First-principles data

When Sr2Bi in I4/mmm is calculated with r2SCAN+rVV10, the isochoric heat capacity (50 K) is 48.0 J/(mol K), the isochoric heat capacity (100 K) is 66.0 J/(mol K), the isochoric heat capacity (200 K) is 72.3 J/(mol K), the isochoric heat capacity (298 K) is 73.8 J/(mol K), the isochoric heat capacity (600 K) is 74.7 J/(mol K) and the isochoric heat capacity (1000 K) is 74.7 J/(mol K).
When B1 ScS is calculated with r2SCAN with the coupling to phonons, the Sommerfeld coefficient γ in r2SCAN is 4.51 mJ/(mol K²). When it is measured, the Sommerfeld coefficient is 5.16 mJ/(mol K²) (below 9 K, from the specific heat, on a polycrystal).
We ran PBEsol+DMFT on ScTiCo2 in Fm-3m and found that its electronic heat capacity coefficient γ is 16.372 mJ/(mol K²).
When GaNbO4 in C2/m is calculated with DFT-r2SCAN, the lowest optical phonon at the zone centre (negative if imaginary) is 110.8 cm⁻¹, the mean linear thermal expansion coefficient at 300 K is 3.367 10⁻⁶/K, the mean Grüneisen parameter at 300 K is 0.773, the heat capacity at constant pressure at 300 K is 111.36 J/(mol K) and the entropy at 298.15 K is 106.08 J/(mol K).
We ran DFT-r2SCAN on Heusler Co2TiGe and found that its isochoric heat capacity (50 K) is 13.2 J/(mol K), its isochoric heat capacity (100 K) is 49.6 J/(mol K), its isochoric heat capacity (200 K) is 82.0 J/(mol K), its isochoric heat capacity (298 K) is 91.2 J/(mol K), its isochoric heat capacity (600 K) is 97.6 J/(mol K) and its isochoric heat capacity (1000 K) is 98.8 J/(mol K).
When tetragonal CoSe is calculated with r2SCAN+rVV10, the energy above hull is 106 meV/atom, the cohesive energy is 4.04 eV/atom, the states at Fermi level is 0.73 per eV per atom, the unenhanced Sommerfeld coefficient is 3.44 mJ/(mol K²) and the density is 6.23 g/cm³. In the lab, CoSe (P63/mmc) shows a cohesive energy of 721 kJ/mol (heats of formation) and a density of 7.65 g/cm³ (288 to 298 K).
We ran DFT-r2SCAN on SrCaPt8B2 in P6/mmm and found that its energy above hull is 0.0 meV/atom, its cohesive energy is 5.87 eV/atom, its states at Fermi level is 0.44 per eV per atom, its unenhanced Sommerfeld coefficient is 12.5 mJ/(mol K²), its density is 14.39 g/cm³ and its formation energy with spin-orbit coupling is -0.699 eV/atom.
We ran DFT-r2SCAN on RhSn2 in Cmce and found that its isochoric heat capacity (50 K) is 28.8 J/(mol K), its isochoric heat capacity (100 K) is 56.1 J/(mol K), its isochoric heat capacity (200 K) is 69.3 J/(mol K), its isochoric heat capacity (298 K) is 72.3 J/(mol K), its isochoric heat capacity (600 K) is 74.1 J/(mol K) and its isochoric heat capacity (1000 K) is 74.7 J/(mol K).
We ran DFT-r2SCAN on Ti3Tc2Ag in P4/mmm and found that its energy above hull is 0.0 meV/atom, its cohesive energy is 5.31 eV/atom, its states at Fermi level is 0.71 per eV per atom, its unenhanced Sommerfeld coefficient is 9.96 mJ/(mol K²) and its density is 7.91 g/cm³.
We ran DFT-r2SCAN on CaCuGa2Al in I-4m2 and found that its energy above hull is 43 meV/atom, its cohesive energy is 3.46 eV/atom, its states at Fermi level is 0.36 per eV per atom, its unenhanced Sommerfeld coefficient is 4.25 mJ/(mol K²) and its density is 4.90 g/cm³.
We ran DFT-r2SCAN on Y(CN2)F in P21/m and found that its vibrational entropy (50 K) is 4.0 J/(mol K), its vibrational entropy (100 K) is 19.0 J/(mol K), its vibrational entropy (200 K) is 56.5 J/(mol K), its vibrational entropy (298 K) is 88.5 J/(mol K), its vibrational entropy (600 K) is 157.0 J/(mol K) and its vibrational entropy (1000 K) is 214.0 J/(mol K).
We ran r2SCAN+rVV10, quasi-harmonic to first order, at constant pressure, with the electrons' part, if any on antiperovskite La3InO in Pm-3m and found that its heat capacity at constant pressure at 300 K by r2SCAN is 122.0 J/(mol K).
When Rh2PtCoAl4 in R-3m is calculated with PBEsol+DMFT, the electronic heat capacity coefficient γ is 31.384 mJ/(mol K²).
When VCuO2 in P63/mmc is calculated with PBEsol+DMFT, the electronic heat capacity coefficient γ is 13.956 mJ/(mol K²).
We ran DFT-r2SCAN on Ca5MgZn4 in P4/mmm and found that its energy above hull is 21 meV/atom, its cohesive energy is 2.00 eV/atom, its states at Fermi level is 0.63 per eV per atom, its unenhanced Sommerfeld coefficient is 15.0 mJ/(mol K²) and its density is 3.14 g/cm³.
We ran DFT-r2SCAN on Fe3Ir in P2/m and found that its energy above hull is 61 meV/atom, its cohesive energy is 5.38 eV/atom, its states at Fermi level is 0.36 per eV per atom, its unenhanced Sommerfeld coefficient is 3.36 mJ/(mol K²), its density is 11.68 g/cm³ and its formation energy with spin-orbit coupling is -0.105 eV/atom.
We ran r2SCAN+rVV10 on TlPdPuSe3 in Cmcm and found that its energy above hull is 72 meV/atom, its cohesive energy is 4.09 eV/atom, its states at Fermi level is 0.51 per eV per atom, its unenhanced Sommerfeld coefficient is 7.20 mJ/(mol K²), its density is 8.82 g/cm³ and its formation energy with spin-orbit coupling is -0.982 eV/atom.
We ran PBEsol+DMFT on V2O3 in Immm and found that its electronic heat capacity coefficient γ is 20.755 mJ/(mol K²).
When FeCo2Ni2 in R3m (+0.75% biaxial strain in the (0001) plane) is calculated with PBEsol+DMFT, the electronic heat capacity coefficient γ is 75.30 mJ/(mol K²).
We ran r2SCAN+rVV10 on Rb4Ce3CrS8 in R-3m and found that its energy above hull is 74 meV/atom, its cohesive energy is 4.63 eV/atom, its states at Fermi level is 0.53 per eV per atom, its unenhanced Sommerfeld coefficient is 20.0 mJ/(mol K²) and its density is 4.03 g/cm³.
We ran DFT-r2SCAN on Mg3CuZn2 in Cmmm and found that its energy above hull is 81 meV/atom, its cohesive energy is 2.06 eV/atom, its states at Fermi level is 0.30 per eV per atom, its unenhanced Sommerfeld coefficient is 4.20 mJ/(mol K²) and its density is 4.47 g/cm³.
We ran DFT-r2SCAN on Pd2AsTe in P21/c and found that its energy above hull is 48 meV/atom, its cohesive energy is 3.67 eV/atom, its states at Fermi level is 0.48 per eV per atom, its unenhanced Sommerfeld coefficient is 4.52 mJ/(mol K²), its density is 8.75 g/cm³ and its formation energy with spin-orbit coupling is -0.325 eV/atom.
When Ca3Al2Si3O12 in Ia-3d is calculated with DFT-r2SCAN, the vibrational entropy (50 K) is 4 J/(mol K), the vibrational entropy (100 K) is 36 J/(mol K), the vibrational entropy (200 K) is 144 J/(mol K), the vibrational entropy (298 K) is 256 J/(mol K), the vibrational entropy (600 K) is 530 J/(mol K) and the vibrational entropy (1000 K) is 766 J/(mol K). Measurements on it find a standard entropy of 254.68 J/(mol K) (grossular, 298 K).
We ran r2SCAN with the coupling to phonons on MgB2 in I41/amd and found that its Sommerfeld coefficient γ in r2SCAN is 1.54 mJ/(mol K²). Measurements on MgB2 (P6/mmm) find a Sommerfeld coefficient of 2.529 mJ/(mol K²) (polycrystal, specific heat).
When HfCrMn in Imma is calculated with DFT-r2SCAN, the energy above hull is 38 meV/atom, the cohesive energy is 4.42 eV/atom, the states at Fermi level is 0.81 per eV per atom, the unenhanced Sommerfeld coefficient is 5.73 mJ/(mol K²), the density is 9.96 g/cm³ and the formation energy with spin-orbit coupling is -0.062 eV/atom.
We ran r2SCAN+U on YZn3Mn4O12 in Im-3 and found that its energy above hull is 89 meV/atom, its states at Fermi level is 0.10 per eV per atom, its unenhanced Sommerfeld coefficient is 4.8 mJ/(mol K²) and its density is 5.92 g/cm³.
When ScMgRhIr in F-43m is calculated with DFT-r2SCAN, the energy above hull is 9 meV/atom, the cohesive energy is 5.38 eV/atom, the states at Fermi level is 0.40 per eV per atom, the unenhanced Sommerfeld coefficient is 3.80 mJ/(mol K²), the density is 9.67 g/cm³ and the formation energy with spin-orbit coupling is -0.790 eV/atom.
We ran DFT-r2SCAN on MgRh5 in Cmmm and found that its energy above hull is 64 meV/atom, its cohesive energy is 4.94 eV/atom, its states at Fermi level is 1.23 per eV per atom, its unenhanced Sommerfeld coefficient is 17.34 mJ/(mol K²) and its density is 10.6 g/cm³.
When Cs2AgAuTe2 in P-6m2 is calculated with r2SCAN+rVV10, the energy above hull is 14 meV/atom, the cohesive energy is 3.03 eV/atom, the states at Fermi level is 0.013 per eV per atom, the unenhanced Sommerfeld coefficient is 0.18 mJ/(mol K²), the density is 6.32 g/cm³ and the formation energy with spin-orbit coupling is -0.758 eV/atom.
We ran DFT-r2SCAN on CsCl-type MnHg in Pm-3m and found that its energy above hull is 41 meV/atom, its cohesive energy is 1.80 eV/atom, its states at Fermi level is 0.46 per eV per atom, its unenhanced Sommerfeld coefficient is 2.16 mJ/(mol K²), its density is 11.62 g/cm³ and its formation energy with spin-orbit coupling is -0.019 eV/atom. In experiments on MnHg (Pm-3m), the formation enthalpy is -1 kcal/mol.
When CoPt3Ni3 in Imm2 is calculated with PBEsol+DMFT, the electronic heat capacity coefficient γ is 89.81 mJ/(mol K²).
When Cs2HgF4 in I4/mmm is calculated with DFT-r2SCAN, the isochoric heat capacity (50 K) is 87.5 J/(mol K), the isochoric heat capacity (100 K) is 130.2 J/(mol K), the isochoric heat capacity (200 K) is 157.5 J/(mol K), the isochoric heat capacity (298 K) is 165.9 J/(mol K), the isochoric heat capacity (600 K) is 172.2 J/(mol K) and the isochoric heat capacity (1000 K) is 173.6 J/(mol K).